Compound; Symmetry; System; Method; Remark; Result; observed
cubic Zn-Pt compound ZnPt; Pm-3m; -; WC; -; DOS within ~0.2 eV of EF 0.474 states/eV per atom; -
cubic BP; -; -; DFT (r2SCAN); -; volume per atom 11.7 A^3/atom; volume 11.77 Å³/atom (diffraction)
inverse spinel NiMn2O4; Imma; -; DFT (PBE); -; enthalpy of formation -1.37 eV atom⁻¹; -
zinc-blende SiGe; -; -2.4% biaxial strain in the (001) plane; Tersoff (force field); -; lowest ω_opt(Γ) (< 0 if imaginary) 447.8 1/cm; -
cubic Hf-Au-Sn compound HfAu2Sn; Fm-3m; -; DFT (PBEsol); -; lowest ω_opt(Γ) (< 0 if imaginary) 83.37 1/cm; -
wurtzite InN; -; -; r2SCAN0; -; calculated VBM–CBM gap 1.62 eV; band gap 0.7 eV (approximate)
K2MgGeF6; Fm-3m; -; DFT (r2SCAN); -; "calculated density 3.27 g/cm³; decomposition energy ΔEd (compound minus competing phases) 162 meV per atom; cohesive energy (E_coh) 4.23 eV atom⁻¹"; -
NaGaGe2O6 pyroxene; -; -; DFT (r2SCAN); -; volume per atom 11.4 A^3/atom; volume 11.46 Å³/atom (293 K, diffraction)
hexagonal lithium palladium phosphide Li2PdP; P6_3/mmc; -; DFT (r2SCAN); -; volume per atom 14.3 A^3/atom; -
tetragonal calcium iron nitride CaFeN2; I-42d; -; DFT (r2SCAN); -; "max. atomic moment 2.41 Bohr magnetons; magnetization 0.00 T; magnitude of the spin polarisation of the Fermi-level density of states 0.0 %; energy by which FM order is favored over the best competing order -397 meV per magnetic atom"; -
2H delafossite CuAlO2; -; -; AM05; -; volume per atom 10.0 A^3/atom; volume 9.99 Å³/atom (diffraction)
rhombohedral MgZn4S4Se(11-20) surface; R3m; 5.8 Å film; DFT (PBEsol); -; calculated direct gap Eg,dir 2.438 eV; -
tetragonal indium gallium phosphide InGa2P3; I-4m2; -; DFT (PBE); -; enthalpy of formation -0.34 eV atom⁻¹; -
rhombohedral GeSb2Se2Te2; R3m; 2D sheet, 2 layers; rev-vdW-DF2; -; energy of cleavage 0.38 J/m^2; -
NaCl-type HfC; -; -; DFT (PBEsol); -; "DOS within ~0.2 eV of EF 0.145 states/eV per atom; ħω_p (directional average) 3.549 eV; mean ρ0 × λ over crystal directions 27.08 10⁻¹⁶ Ω m²"; -
BiPa2SbO8; I-4m2; -; DFT (r2SCAN); without LO-TO splitting; highest optical phonon frequency at Γ 638 1/cm; -
cubic tantalum titanium carbide TaTi3C4; Pm-3m; -; DFT (PBEsol); -; volume per atom 10.2 A^3/atom; -
CoFeO3; R3c; -; PBE+U; -; calculated density 5.64 g/cm³; -
WMoGe4; P4/mmm; -; DFT (PBEsol); -; enthalpy of formation -0.14 eV atom⁻¹; -
EuGa3Al; I4mm; +1.6% uniaxial strain along [001]; DFT (PBE); -; volume per atom 21.0 A^3/atom; -
beta-Sn; I41/amd; -; DFT (PBE); -; lowest ω_opt(Γ) (< 0 if imaginary) 47.32 1/cm; -
trigonal MgThTeO6; P312; -; DFT (r2SCAN); -; net spin moment 0.00 Bohr magnetons per atom; -
orthorhombic Cu3Se2S; Amm2; -; DFT (PBEsol); -; ρ(300 K) for 8 nm × 8 nm wire 32.1 micro-ohm cm; -
monoclinic W3MoS5Se3; Cm; P incorporated on the S sublattice (P_S) (site 5 of 5), 10% P; GFN1-xTB (tight binding); -; "calculated largest gap near EF 0.557 eV; calculated HOMO-LUMO gap 0.000 eV"; -